Task: estimate the PET-MAD-S 1.6 (machine-learned potential) result for Al<sub>2</sub>Ir<sub>2</sub>Mg (Pmmn).
Answer: wavenumber of the lowest-lying optical phonon at the Brillouin zone centre (negative if imaginary) 60.74 cm⁻¹

Task: estimate the r²SCAN result for Pt<sub>4</sub>RhV<sub>5</sub> (P4/mmm).
Answer: ħω_p 4.15 eV, root-mean-square Fermi velocity 3.84 ×10⁵ m/s, interconnect figure of merit ρλ 11.8 ×10⁻¹⁶ Ω m², min. plasma freq. 3.83 eV, largest principal plasma frequency 4.30 eV and best-axis ρλ 10.7 ×10⁻¹⁶ Ω m²

Q: What does r2SCAN shifted to the HSE06 gap give for Li<sub>6</sub>O<sub>7</sub>Sn<sub>2</sub> (P-1)?
A: The long-wavelength index of refraction is 1.75, the ε<sub>∞</sub> is 3.07, the refractive index n (λ = 589 nm) is 1.78, the birefringence Δn at long wavelengths is 0.032, the Δn at 589 nm is 0.035 and the constringence is 42.

Task: estimate the r²SCAN result for CaPtZn (P63/mmc).
Answer: real part of the dielectric function at 633 nm -4.6 and optical dielectric constant (imaginary part, 633 nm) 19

Task: estimate the r2SCAN+rVV10 result for ClIPdSe (P-1).
Answer: Cl 3p orbital occupancy per atom 5.4 and VBM-referenced center of mass of the occupied Cl 3p partial DOS -3.53 eV

Q: What does HSE06+D3 give for CaPS<sub>3</sub> (R-3) (+4.5% strain along [1-100], no Poisson relaxation)?
A: The calculated direct band gap is 3.891 eV, the strain energy is 9.150 meV atom⁻¹ and the uniaxial stress (+ tensile, − compressive) is 2.728 GPa.

Task: estimate the r2SCAN with HSE06 band edges result for an O atom occupying a Sb lattice site in half-Heusler PtSbTm (remark: 4f levels left out).
Answer: (0/−) defect level above the top of the valence band 0.01 eV and (0/−) defect level below the bottom of the conduction band 0.60 eV

Task: estimate the r²SCAN result for LiPd2O4 (Imma).
Answer: lithium electric field gradient (V<sub>zz</sub>) 0.06 ×10²¹ V/m², asymmetry parameter of the electric field gradient at Li 0.16, size of the Li NMR quadrupolar coupling C<sub>Q</sub> 0.058 MHz and maximum lithium nuclear quadrupole resonance (NQR) frequency 0.029 MHz

Q: What does OFR2 give for LiLuNiSn (F-43m) (-1% biaxial strain in the (001) plane)?
A: The volume per atom is 16 Å^3/atom.

Q: What does r²SCAN give for Ge<sub>3</sub>Si<sub>3</sub>Ti<sub>10</sub> (P-62m)?
A: The worst-axis ρ<sub>0λ</sub> is 28.0 ×10⁻¹⁶ Ω m².

Task: estimate the r²SCAN result for NiPt (P4/nmm).
Answer: absolute value of the spin moment μ<sub>S</sub> at the Ni site (SOC included) 0.86 Bohr magnetons, absolute value of the spin moment μ<sub>S</sub> at the Pt site (SOC included) 0.20 Bohr magnetons and net spin magnetic moment including spin–orbit interaction 0.99 μB per formula unit

Q: What does r2SCANh give for WTe2 (Pmn21)?
A: The lattice parameter a is 3.499 Å, the cell parameter along the b axis is 6.294 Å and the unit cell dimension c is 15.130 Å.
When it is measured, a = 6.282, b = 3.496 Å (orthorhombic Td, (literature setting, quoted experimental lattice constant, on the paper's own axes).

Q: What does r²SCAN give for K<sub>2</sub>S<sub>4</sub>ScY (P2/m)?
A: The energy above hull (E<sub>hull</sub>) is 12 meV atom⁻¹, the cohesive energy E<sub>c</sub> is 4.81 eV atom⁻¹ and the density is 2.89 g/cm³.

Task: estimate the r2SCAN+rVV10 shifted to the HSE06 gap result for C<sub>16</sub>H<sub>14</sub>CuN<sub>8</sub> (P2<sub>1</sub>/c).
Answer: direct absorption onset at α = 1 μm⁻¹ 4.05 eV, calculated offset of the absorption onset above the band gap 0.69 eV, direct absorption onset at α = 10 μm⁻¹ 4.31 eV, 589 nm absorption coefficient due to k-conserving transitions 0.00 per μm and η<sub>max</sub> of an ideal 0.5 μm thick solar cell (direct transitions only) 0.4 %

Task: estimate the r2SCAN+rVV10 result for C<sub>7</sub>H<sub>6</sub>N<sub>4</sub>S (P-1).
Answer: sulfur electric field gradient (V<sub>zz</sub>) 21.1 ×10²¹ V/m², asymmetry parameter of the electric field gradient at S 0.38, size of the S NMR quadrupolar coupling C<sub>Q</sub> 35.4 MHz and maximum sulfur nuclear quadrupole resonance (NQR) frequency 18.1 MHz

Task: estimate the r²SCAN result for Sr2ScRuO6 (C2/m) (remark: without LO-TO splitting).
Answer: highest phonon wavenumber at q = 0 (without LO–TO splitting) 800 cm⁻¹

Q: What does r2SCAN+rVV10 with HSE06 band edges give for a Cd monovacancy in As<sub>4</sub>CdIn<sub>4</sub>S (R3m) (at the allowed chemical potentials that minimize its formation energy)?
A: The formation energy with the Fermi level at midgap is 1.98 eV.

Q: What does r²SCAN give for Hf<sub>5</sub>Si<sub>3</sub> (P6<sub>3</sub>/mcm)?
A: The √⟨u²⟩ per Cartesian component for Hf at 0 K is 0.029 Å and the √⟨u²⟩ per Cartesian component for Si at 0 K is 0.046 Å.

Q: What does GGA-PBEsol give for SrBaHfVO6 (F-43m)?
A: The N(E) within ~0.2 eV of E<sub>F</sub> is 0.323 states/eV per atom, the spin polarization ratio near the Fermi energy is 95.68 % and the maximum local spin moment is 0.905 Bohr magnetons.

Q: What does r2SCAN with HSE06 band edges give for a P atom occupying a Si lattice site in Cd<sub>3</sub>O<sub>5</sub>Si (P4/nmm) (at the allowed chemical potentials that minimize its formation energy) (remark: Its formation energy is below zero at every Fermi level, so either the crystal takes up this defect in bulk, or a competing phase that would limit it isn't listed)?
A: The formation energy E<sub>f</sub> of the defect with charge +1 for a Fermi level at the top of the valence band is -2.70 eV and the formation energy E<sub>f</sub> of the defect with charge 0 for a Fermi level at the top of the valence band is -0.20 eV.

Task: estimate the r²SCAN result for Ge<sub>4</sub>Li<sub>4</sub>Sm<sub>3</sub> (Immm).
Answer: volume per atom 20 Å^3/atom
Experiment gives Ge4Li4Sm3 (Immm) a volume of 19.51 Å³/atom (200 K, diffraction).

Q: What does GGA-PBEsol give for Ag<sub>8</sub>Au<sub>2</sub>Zn (C2/m)?
A: The bulk modulus K is 127 GPa.

Task: estimate the r2SCAN shifted to the HSE06 gap result for Bi<sub>3</sub>Li<sub>2</sub>S<sub>6</sub>Tl (C2/m).
Answer: calculated offset of the absorption onset above the band gap 0.70 eV, direct absorption onset at α = 10 μm⁻¹ 2.38 eV, 589 nm absorption coefficient due to k-conserving transitions 7.1 per μm and η<sub>max</sub> of an ideal 0.5 μm thick solar cell (direct transitions only) 17.7 %

Task: estimate the r²SCAN result for La(CO<sub>3</sub>)(OH) (P2<sub>1</sub>2<sub>1</sub>2<sub>1</sub>) (T/K = 300).
Answer: phonon frequency below which 50% of the heat is carried 55 cm⁻¹

Task: estimate the r²SCAN result for MoTa<sub>2</sub>Zr (Immm).
Answer: G 66.7 GPa, Young modulus 177 GPa, Poisson ratio (ν) 0.33, density 12.3 g/cm³, hydrostatic bulk modulus 173 GPa and universal elastic anisotropy (A<sub>U</sub>) 0.31

Task: estimate the r2SCAN+rVV10 with HSE06 band edges result for a Ga antisite on the Ag site in AgGaTe<sub>2</sub> (I-42d) (at the allowed chemical potentials that minimize its formation energy) (remark: further charges may be stable).
Answer: formation energy E<sub>f</sub> of the defect with charge +2 for a Fermi level at the top of the valence band 0.07 eV, formation energy E<sub>f</sub> of the defect with charge +1 for a Fermi level at the top of the valence band 0.78 eV, formation energy E<sub>f</sub> of the defect with charge 0 for a Fermi level at the top of the valence band 1.38 eV, formation energy E<sub>f</sub> of the defect with charge -1 for a Fermi level at the top of the valence band 3.25 eV and formation energy E<sub>f</sub> of the defect with charge -2 for a Fermi level at the top of the valence band 4.43 eV

Task: estimate the r2SCAN+rVV10 result for CrHf<sub>2</sub>K<sub>2</sub>Se<sub>6</sub> (C2/m).
Answer: CBM effective mass 1.80 m_e

Q: What does r²SCAN give for Y3AgIn5 (P-62m)?
A: The spectral reflectance R(λ) at 450 nm is 56 %, the spectral reflectance R(λ) at 550 nm is 51 %, the spectral reflectance R(λ) at 633 nm is 52 % and the spectral reflectance R(λ) at 650 nm is 53 %.

Task: estimate the HSE06+SOC result for hole transport in AuScSi (P-6m2).
Answer: (PF/τ)_max (300 K) 0.96 ×10¹⁰ W/(m K² s), (PF/τ)_max (600 K) 3.3 ×10¹⁰ W/(m K² s) and (PF/τ)_max (900 K) 5.5 ×10¹⁰ W/(m K² s)

Q: What does r²SCAN give for AgHf<sub>4</sub>Si<sub>4</sub> (C2/m)?
A: The unscreened plasma energy of the conduction electrons is 3.20 eV, the lowest principal unscreened plasma frequency is 3.09 eV, the energy of the lowest-lying plasmon is 18.43 eV, the solar absorptance α<sub>s</sub> (opaque) is 48 %, the visible light transmittance of a 10 nm film is 25 % and the hyperbolic bandwidth is 0.00 eV.

Task: estimate the r²SCAN result for BaF<sub>6</sub>Rh (Fm-3m).
Answer: NN Rh–F separation 1.91 Å and NN Ba–F separation 2.58 Å

Task: estimate the r²SCAN result for CoMnNi<sub>2</sub> (P4/mmm).
Answer: net magnetic moment μ 1.7 Bohr magnetons per atom